Reported measurements

compound	unit cell volume (measured)
CuH4C6N2Cl2 (P21/c, Z = 4, 298 K, diffraction)	818.8 Å³, or 13.65 Å³ per atom